Computed values

In1 La2 Sc1 (No. 123) / DFT (r2SCAN) / energy above hull: 66 meV/atom / cohesive energy: 3.89 eV/atom / states at Fermi level: 0.93 per eV per atom / unenhanced Sommerfeld coefficient: 8.72 mJ/(mol K²) / density: 6.16 g/cm³
La1 Mg3 (No. 225) / DFT (r2SCAN) / energy above hull: 0.0 meV/atom / cohesive energy: 2.42 eV/atom / states at Fermi level: 0.47 per eV per atom / unenhanced Sommerfeld coefficient: 4.44 mJ/(mol K²) / density: 3.33 g/cm³; vs observed: Sommerfeld coefficient 3.7 mJ/(mol K²) (specific heat)
Ni4IrCu3 (P2/c) / DFT (r2SCAN) / energy above hull: 69 meV/atom / cohesive energy: 4.61 eV/atom / states at Fermi level: 0.83 per eV per atom / unenhanced Sommerfeld coefficient: 15.68 mJ/(mol K²) / density: 11.22 g/cm³ / formation energy with spin-orbit coupling: 0.060 eV/atom
ordered PdGe₀.₅Si₀.₅ (No. 11) / DFT (r2SCAN) / energy above hull: 48 meV/atom / cohesive energy: 4.65 eV/atom / states at Fermi level: 0.25 per eV per atom / unenhanced Sommerfeld coefficient: 1.20 mJ/(mol K²) / density: 8.42 g/cm³
RuO2 (C2/m) / DFT (r2SCAN) / energy above hull: 80 meV/atom / cohesive energy: 5.11 eV/atom / states at Fermi level: 0.41 per eV per atom / unenhanced Sommerfeld coefficient: 2.91 mJ/(mol K²) / density: 6.61 g/cm³; vs observed: RuO2 (P42/mnm): cohesive energy 5.02 eV per atom (heats of formation), Sommerfeld coefficient 5.13 mJ/(mol K²) (from 1.1 to 10 K, from the heat capacity, on a single crystal); RuO2 (tetragonal, P42/mnm): density 6.97 g/cm³ (relative density)
CuMgInF6 (P42nm) / DFT (r2SCAN) / energy above hull: 108 meV/atom / cohesive energy: 4.20 eV/atom / states at Fermi level: 0.10 per eV per atom / unenhanced Sommerfeld coefficient: 2.16 mJ/(mol K²) / density: 4.61 g/cm³
Ir3 Sc2 Si4 Zn1 (No. 115) / DFT (r2SCAN) / energy above hull: 88 meV/atom / cohesive energy: 5.80 eV/atom / states at Fermi level: 0.50 per eV per atom / unenhanced Sommerfeld coefficient: 11.8 mJ/(mol K²) / density: 8.87 g/cm³ / formation energy with spin-orbit coupling: -0.840 eV/atom
ZrRu3Al2 (P4/mmm) / DFT (r2SCAN) / energy above hull: 45 meV/atom / cohesive energy: 5.98 eV/atom / states at Fermi level: 0.61 per eV per atom / unenhanced Sommerfeld coefficient: 8.58 mJ/(mol K²) / density: 8.47 g/cm³